According to r2SCAN+rVV10, HgCdS2 in R3m has an isochoric heat capacity (50 K) of 40.0 J/(mol K), an isochoric heat capacity (100 K) of 63.6 J/(mol K), an isochoric heat capacity (200 K) of 86.4 J/(mol K), an isochoric heat capacity (298 K) of 93.2 J/(mol K), an isochoric heat capacity (600 K) of 98.0 J/(mol K) and an isochoric heat capacity (1000 K) of 99.2 J/(mol K).
According to r²SCAN, CsCl-type LiAg has an isochoric heat capacity (50 K) of 18.6 J/(mol K), an isochoric heat capacity (100 K) of 28.0 J/(mol K), an isochoric heat capacity (200 K) of 40.2 J/(mol K), an isochoric heat capacity (298 K) of 45.0 J/(mol K), an isochoric heat capacity (600 K) of 48.6 J/(mol K) and an isochoric heat capacity (1000 K) of 49.4 J/(mol K).
According to r2SCAN+rVV10, CuAlGeTe4 in I-4 has an isochoric heat capacity (50 K) of 72.8 J/(mol K), an isochoric heat capacity (100 K) of 122.5 J/(mol K), an isochoric heat capacity (200 K) of 156.1 J/(mol K), an isochoric heat capacity (298 K) of 165.9 J/(mol K), an isochoric heat capacity (600 K) of 172.2 J/(mol K) and an isochoric heat capacity (1000 K) of 173.6 J/(mol K).
According to r²SCAN, Sr2MgPtO6 in R-3 has an isochoric heat capacity (50 K) of 41 J/(mol K), an isochoric heat capacity (100 K) of 95 J/(mol K), an isochoric heat capacity (200 K) of 166 J/(mol K), an isochoric heat capacity (298 K) of 200 J/(mol K), an isochoric heat capacity (600 K) of 234 J/(mol K) and an isochoric heat capacity (1000 K) of 244 J/(mol K).
At the r²SCAN level, lanthanum phosphate (LaPO4) in P2_1/c shows an isochoric heat capacity (50 K) of 17.4 J/(mol K), an isochoric heat capacity (100 K) of 46.8 J/(mol K), an isochoric heat capacity (200 K) of 81.0 J/(mol K), an isochoric heat capacity (298 K) of 101.4 J/(mol K), an isochoric heat capacity (600 K) of 130.8 J/(mol K) and an isochoric heat capacity (1000 K) of 142.2 J/(mol K). In the lab, it shows a heat capacity of 101.3 J/(mol K) (298 K, calorimetry).
According to r2SCAN+U, La3VO5(OH)3 in P2_1/m has an isochoric heat capacity (50 K) of 45 J/(mol K), an isochoric heat capacity (100 K) of 118 J/(mol K), an isochoric heat capacity (200 K) of 220 J/(mol K), an isochoric heat capacity (298 K) of 272 J/(mol K), an isochoric heat capacity (600 K) of 326 J/(mol K) and an isochoric heat capacity (1000 K) of 344 J/(mol K).
At the r2SCAN+rVV10 level, Ba3Se4I2 in C2/c shows an isochoric heat capacity (50 K) of 129.6 J/(mol K), an isochoric heat capacity (100 K) of 187.2 J/(mol K), an isochoric heat capacity (200 K) of 213.3 J/(mol K), an isochoric heat capacity (298 K) of 218.7 J/(mol K), an isochoric heat capacity (600 K) of 223.2 J/(mol K) and an isochoric heat capacity (1000 K) of 224.1 J/(mol K).
According to r²SCAN, Cs2NaInF6 in Fm-3m has an isochoric heat capacity (50 K) of 74 J/(mol K), an isochoric heat capacity (100 K) of 146 J/(mol K), an isochoric heat capacity (200 K) of 206 J/(mol K), an isochoric heat capacity (298 K) of 227 J/(mol K), an isochoric heat capacity (600 K) of 243 J/(mol K) and an isochoric heat capacity (1000 K) of 247 J/(mol K).
At the r²SCAN level, Ba2ZrTiO6 in Fm-3m shows an isochoric heat capacity (50 K) of 38 J/(mol K), an isochoric heat capacity (100 K) of 98 J/(mol K), an isochoric heat capacity (200 K) of 173 J/(mol K), an isochoric heat capacity (298 K) of 206 J/(mol K), an isochoric heat capacity (600 K) of 236 J/(mol K) and an isochoric heat capacity (1000 K) of 245 J/(mol K).
At the r²SCAN level, Ca2NbN3 in Cmc21 shows an isochoric heat capacity (50 K) of 13.8 J/(mol K), an isochoric heat capacity (100 K) of 45.6 J/(mol K), an isochoric heat capacity (200 K) of 91.2 J/(mol K), an isochoric heat capacity (298 K) of 114.6 J/(mol K), an isochoric heat capacity (600 K) of 138.6 J/(mol K) and an isochoric heat capacity (1000 K) of 145.2 J/(mol K).
At the r²SCAN level, CsC4O3N2H4I in P-1 shows an isochoric heat capacity (50 K) of 76 J/(mol K), an isochoric heat capacity (100 K) of 108 J/(mol K), an isochoric heat capacity (200 K) of 147 J/(mol K), an isochoric heat capacity (298 K) of 182 J/(mol K), an isochoric heat capacity (600 K) of 260 J/(mol K) and an isochoric heat capacity (1000 K) of 310 J/(mol K).
According to r²SCAN, ordered Mg0.75Hg0.25O in Cmmm has an isochoric heat capacity (50 K) of 5.6 J/(mol K), an isochoric heat capacity (100 K) of 16.6 J/(mol K), an isochoric heat capacity (200 K) of 33.4 J/(mol K), an isochoric heat capacity (298 K) of 40.8 J/(mol K), an isochoric heat capacity (600 K) of 47.4 J/(mol K) and an isochoric heat capacity (1000 K) of 49.0 J/(mol K).
At the r²SCAN level, AuAlS2 in R-3m shows an isochoric heat capacity (50 K) of 24.0 J/(mol K), an isochoric heat capacity (100 K) of 45.6 J/(mol K), an isochoric heat capacity (200 K) of 75.2 J/(mol K), an isochoric heat capacity (298 K) of 86.8 J/(mol K), an isochoric heat capacity (600 K) of 96.4 J/(mol K) and an isochoric heat capacity (1000 K) of 98.4 J/(mol K).
At the r2SCAN+rVV10 level, C12H2AgCl2N4 in P2/c shows an isochoric heat capacity (50 K) of 71 J/(mol K), an isochoric heat capacity (100 K) of 136 J/(mol K), an isochoric heat capacity (200 K) of 225 J/(mol K), an isochoric heat capacity (298 K) of 286 J/(mol K), an isochoric heat capacity (600 K) of 393 J/(mol K) and an isochoric heat capacity (1000 K) of 454 J/(mol K).
According to r2SCAN+rVV10, 3R-molybdenum ditelluride (MoTe2) in R3m has an isochoric heat capacity (50 K) of 23.7 J/(mol K), an isochoric heat capacity (100 K) of 48.9 J/(mol K), an isochoric heat capacity (200 K) of 66.3 J/(mol K), an isochoric heat capacity (298 K) of 70.8 J/(mol K), an isochoric heat capacity (600 K) of 73.8 J/(mol K) and an isochoric heat capacity (1000 K) of 74.4 J/(mol K).
According to r²SCAN, SmMgIn in P-62m has an isochoric heat capacity (50 K) of 30.6 J/(mol K), an isochoric heat capacity (100 K) of 54.9 J/(mol K), an isochoric heat capacity (200 K) of 68.4 J/(mol K), an isochoric heat capacity (298 K) of 71.7 J/(mol K), an isochoric heat capacity (600 K) of 74.1 J/(mol K) and an isochoric heat capacity (1000 K) of 74.7 J/(mol K).
According to r²SCAN, Ti4TaN4 in I4/m has an isochoric heat capacity (50 K) of 15.3 J/(mol K), an isochoric heat capacity (100 K) of 58.5 J/(mol K), an isochoric heat capacity (200 K) of 128.7 J/(mol K), an isochoric heat capacity (298 K) of 167.4 J/(mol K), an isochoric heat capacity (600 K) of 207.0 J/(mol K) and an isochoric heat capacity (1000 K) of 217.8 J/(mol K).
According to r2SCAN+rVV10, KNdTe2 in R-3m has an isochoric heat capacity (50 K) of 53.6 J/(mol K), an isochoric heat capacity (100 K) of 83.6 J/(mol K), an isochoric heat capacity (200 K) of 95.2 J/(mol K), an isochoric heat capacity (298 K) of 97.6 J/(mol K), an isochoric heat capacity (600 K) of 99.2 J/(mol K) and an isochoric heat capacity (1000 K) of 99.6 J/(mol K).
At the r²SCAN level, hexagonal terbium hydroxide (Tb(OH)3) in P6_3/m shows an isochoric heat capacity (50 K) of 14.0 J/(mol K), an isochoric heat capacity (100 K) of 40.6 J/(mol K), an isochoric heat capacity (200 K) of 84.7 J/(mol K), an isochoric heat capacity (298 K) of 109.2 J/(mol K), an isochoric heat capacity (600 K) of 137.2 J/(mol K) and an isochoric heat capacity (1000 K) of 147.7 J/(mol K).
At the r²SCAN level, calcium orthogermanate (Ca2GeO4) in Fddd shows an isochoric heat capacity (50 K) of 17.5 J/(mol K), an isochoric heat capacity (100 K) of 57.4 J/(mol K), an isochoric heat capacity (200 K) of 109.2 J/(mol K), an isochoric heat capacity (298 K) of 135.1 J/(mol K), an isochoric heat capacity (600 K) of 161.7 J/(mol K) and an isochoric heat capacity (1000 K) of 169.4 J/(mol K).
At the r²SCAN level, ZnGeAsP in I2_12_12_1 shows an isochoric heat capacity (50 K) of 23.6 J/(mol K), an isochoric heat capacity (100 K) of 52.4 J/(mol K), an isochoric heat capacity (200 K) of 80.8 J/(mol K), an isochoric heat capacity (298 K) of 90.4 J/(mol K), an isochoric heat capacity (600 K) of 97.2 J/(mol K) and an isochoric heat capacity (1000 K) of 98.8 J/(mol K).
According to r²SCAN, Ce2Ac2O7 in Fd-3m has an isochoric heat capacity (50 K) of 54 J/(mol K), an isochoric heat capacity (100 K) of 122 J/(mol K), an isochoric heat capacity (200 K) of 202 J/(mol K), an isochoric heat capacity (298 K) of 235 J/(mol K), an isochoric heat capacity (600 K) of 263 J/(mol K) and an isochoric heat capacity (1000 K) of 271 J/(mol K).
At the r²SCAN level, KNaSmTaO5 in P4/nmm shows an isochoric heat capacity (50 K) of 40.5 J/(mol K), an isochoric heat capacity (100 K) of 92.7 J/(mol K), an isochoric heat capacity (200 K) of 152.1 J/(mol K), an isochoric heat capacity (298 K) of 180.9 J/(mol K), an isochoric heat capacity (600 K) of 210.6 J/(mol K) and an isochoric heat capacity (1000 K) of 219.6 J/(mol K).
At the r²SCAN level, strontium thioaluminate (SrAl2S4) in Cccm shows an isochoric heat capacity (50 K) of 36.4 J/(mol K), an isochoric heat capacity (100 K) of 81.2 J/(mol K), an isochoric heat capacity (200 K) of 130.2 J/(mol K), an isochoric heat capacity (298 K) of 150.5 J/(mol K), an isochoric heat capacity (600 K) of 168.0 J/(mol K) and an isochoric heat capacity (1000 K) of 172.2 J/(mol K).
According to r2SCAN+U, ErMn2O5 in Pbam has an isochoric heat capacity (50 K) of 16.0 J/(mol K), an isochoric heat capacity (100 K) of 49.6 J/(mol K), an isochoric heat capacity (200 K) of 110.4 J/(mol K), an isochoric heat capacity (298 K) of 146.4 J/(mol K), an isochoric heat capacity (600 K) of 183.2 J/(mol K) and an isochoric heat capacity (1000 K) of 193.6 J/(mol K).
According to r²SCAN, LaRhP in I4_1md has an isochoric heat capacity (50 K) of 27.3 J/(mol K), an isochoric heat capacity (100 K) of 50.1 J/(mol K), an isochoric heat capacity (200 K) of 66.0 J/(mol K), an isochoric heat capacity (298 K) of 70.5 J/(mol K), an isochoric heat capacity (600 K) of 73.8 J/(mol K) and an isochoric heat capacity (1000 K) of 74.4 J/(mol K).
According to r2SCAN+rVV10, ordered Rb0.5Li0.5Cl in Cmcm has an isochoric heat capacity (50 K) of 19.4 J/(mol K), an isochoric heat capacity (100 K) of 32.6 J/(mol K), an isochoric heat capacity (200 K) of 42.8 J/(mol K), an isochoric heat capacity (298 K) of 46.2 J/(mol K), an isochoric heat capacity (600 K) of 49.0 J/(mol K) and an isochoric heat capacity (1000 K) of 49.6 J/(mol K).
At the r2SCAN+rVV10 level, Sn3Se2S2 in C2/m shows an isochoric heat capacity (50 K) of 65.1 J/(mol K), an isochoric heat capacity (100 K) of 118.3 J/(mol K), an isochoric heat capacity (200 K) of 155.4 J/(mol K), an isochoric heat capacity (298 K) of 165.2 J/(mol K), an isochoric heat capacity (600 K) of 172.2 J/(mol K) and an isochoric heat capacity (1000 K) of 173.6 J/(mol K).
According to r²SCAN, LaPtSbO6 in P312 has an isochoric heat capacity (50 K) of 29.7 J/(mol K), an isochoric heat capacity (100 K) of 70.2 J/(mol K), an isochoric heat capacity (200 K) of 131.4 J/(mol K), an isochoric heat capacity (298 K) of 168.3 J/(mol K), an isochoric heat capacity (600 K) of 207.0 J/(mol K) and an isochoric heat capacity (1000 K) of 217.8 J/(mol K).
According to r²SCAN, CeMg2Si2-type BaPd2As2 has an isochoric heat capacity (50 K) of 60.5 J/(mol K), an isochoric heat capacity (100 K) of 97.5 J/(mol K), an isochoric heat capacity (200 K) of 116.5 J/(mol K), an isochoric heat capacity (298 K) of 121.0 J/(mol K), an isochoric heat capacity (600 K) of 123.5 J/(mol K) and an isochoric heat capacity (1000 K) of 124.5 J/(mol K). When it is measured, the heat capacity is 124 J/(mol K) (300 K, relaxation calorimetry).
According to r2SCAN+rVV10, Rb3Ag3P2 in R-3m has an isochoric heat capacity (50 K) of 105.6 J/(mol K), an isochoric heat capacity (100 K) of 152.8 J/(mol K), an isochoric heat capacity (200 K) of 183.2 J/(mol K), an isochoric heat capacity (298 K) of 191.2 J/(mol K), an isochoric heat capacity (600 K) of 197.6 J/(mol K) and an isochoric heat capacity (1000 K) of 198.4 J/(mol K).
According to r²SCAN, RuTa2O7F in Cmmm has an isochoric heat capacity (50 K) of 26 J/(mol K), an isochoric heat capacity (100 K) of 81 J/(mol K), an isochoric heat capacity (200 K) of 162 J/(mol K), an isochoric heat capacity (298 K) of 205 J/(mol K), an isochoric heat capacity (600 K) of 252 J/(mol K) and an isochoric heat capacity (1000 K) of 266 J/(mol K).